When inverse perovskite LiSrF₃ is calculated with HSE, the computed band gap is 9.54 eV.
When AuIn₂ [Fm3̄m] is calculated with r²SCAN, the volume is 23.7 Å³/atom. When it is measured, the volume is 22.91 Å³/atom (diffraction).
We ran RPBE on the (110) facet of α-CsCl (8.4-Å-thick slab) and found that its computed smallest direct gap is 4.301 eV. When bulk CsCl (Pm-3m) is measured, the band gap is 8.3 eV.
When BaSrCo₂O₅ [P4/mmm] is calculated with r²SCAN+U, the density is 5.92 g/cm³.